BiN9 (P-1) by TASK → calculated widest gap near the Fermi level 3.017 eV, calculated gap between filled and empty levels 3.017 eV
VCa5O6 (C2/m), under uniaxial strain of +1% in the [010] direction by PBEsol+DMFT (remark: not the ground state) → largest lasting moment of a d shell in the paramagnet 2.937 μB, largest instantaneous moment of a d shell 3.005 μB
GaRh2Ta (P4/mmm) by AM05 → density of states within about 0.2 eV of the Fermi level 0.466 states/eV per atom, mean Fermi velocity 6.179 10⁵ m/s
InBiS (C2/m), T = 300 K by r²SCAN+rVV10 → median free path (heat carriers) 37 nm, median speed (heat carriers) 1.2 km/s, median lifetime (heat carriers) 29 ps
CrAs3 (Im-3) by DFT-r2SCAN → field gradient Vzz (Cr) 0.99 ×10²¹ V/m², field gradient's asymmetry (Cr) 0.00, quadrupole coupling size (Cr) 3.61 MHz, highest NQR line (Cr) 1.80 MHz, field gradient Vzz (As) -21.8 ×10²¹ V/m², field gradient's asymmetry (As) 0.67
A15 trichromium silicide by DFT (LDA) → energy of formation -0.40 eV per atom [measured: formation enthalpy = -30 kcal/mol (298 K)]
GaLa2As (Cmcm), As 3d photoelectron line, reference: arsenic, in space group 166 by DFT-r2SCAN → binding energy from the Fermi level 39.78 eV, binding energy shift -1.92 eV, initial state part of the shift -1.97 eV, screening part of the shift 0.06 eV
yttrium scandate (Ibca), N replacing O, 16f site, fractional coordinates 0.12, 0.11, 0.16 by DFT-HSE06 → transition level above valence band (+3/+2) 1.22 eV, transition level below conduction band (+3/+2) 4.41 eV, transition level above valence band (0/-1) 2.43 eV, transition level below conduction band (0/-1) 3.21 eV
YMg6Hf (Cmmm) by DFT-r2SCAN → permittivity at 633 nm (ε1) -3.8, permittivity at 633 nm (ε2) 19
AlMg2BaSb3 (C2/m) by r²SCAN+rVV10 → shear modulus 23 GPa, Young's modulus 56 GPa
WLa6O12 (R-3) by DFT-r2SCAN → net moment 0.00 μB per atom
Ga2PtY (Cmcm) by DFT-r2SCAN → interband ε2 (0.5 eV) 30, interband ε2 (0.75 eV) 25, interband ε2 (1 eV) 22, interband ε2 (1.25 eV) 16, interband ε2 (1.5 eV) 23, interband ε2 (2 eV) 22
barium tellurate (P21/c) by DFT-r2SCAN → highest polar longitudinal frequency 780 cm-1
Pt8NiV2 (Immm) by DFT-r2SCAN → sizes of spin moments (with spin-orbit coupling, Ni) 0.78 μB, net spin moment (with spin-orbit coupling) 0.71 μB per formula unit
C32H30N2O8 (P1) by r²SCAN+rVV10 → electron density of states mass 18 m_e, effective density of conduction states at 300 K 1.9e+21 per cm³, distance to the next conduction band 0.82 eV, hole mass 22 m_e, hole density of states mass 9.7 m_e, effective density of valence states at 300 K 7.6e+20 per cm³
Rh2In3 (P-3m1) by DFT-r2SCAN → colour CIELAB (L*) 76, colour CIELAB (a*) 6, colour CIELAB (b*) 12, colour CIELAB (C*) 13
stannous tungstate (Pnna) by r²SCAN+U → volume 13.8 Å³ per atom [measured: volume = 13.65 Å³/atom (diffraction)]
Pt2IrRh (P4mm) by DFT-r2SCAN → shear modulus 122 GPa, Young's modulus 321 GPa, Poisson ratio 0.32, density 19.4 g/cm³, hydrostatic bulk modulus 296 GPa, universal anisotropy index 0.09
GaHCl2 (C2/c) by r²SCAN+rVV10 → distance to the next valence band 0.00 eV
MgK6H8 (Fm-3m) by DFT-r2SCAN → volume 21.0 Å³ per atom
Fe5CrTi6 (Immm) by DFT-r2SCAN → nearest neighbours (Ti–Fe) 2.57 Å, nearest neighbours (Ti–Cr) 2.63 Å
SrLaAsTe (R3m) by r²SCAN+SOC (remark: The undoped crystal's own electrons and holes change the coefficient by 10 μV/K or more up to 10¹⁸ per cm³ at 900 K, and the second set's often at heavier doping and lower temperature too. Those values hang on the gap, and on giving electrons and holes the same relaxation time. r2SCAN usually makes a gap too narrow. HSE06 gives these bands a gap of 1.12 eV) → undoped Seebeck coefficient (a, 600 K) -248 μV/K, undoped Seebeck coefficient (a, 900 K) -223 μV/K, undoped Seebeck coefficient (c, 600 K) -252 μV/K, undoped Seebeck coefficient (c, 900 K) -216 μV/K
GdTl3Br6 (P21/c) by r²SCAN+rVV10 → electrons per atom (filled shells, Tl 6s) 2.0, band centre from the valence band top (filled shells, Tl 6s) -3.35 eV, electrons per atom (filled shells, Tl 6p) 0.8, electrons per atom (filled shells, Gd 5d) 1.7, electrons per atom (filled shells, Gd 4f) 7.1, band centre from the valence band top (filled shells, Gd 4f) -4.13 eV
AuSr2P (P21/m), Co replacing Au by r²SCAN+rVV10, against HSE06's band edges → defect's donor level, below the conduction-band bottom 0.24 eV, defect's deepest level, from the nearer band edge 0.59 eV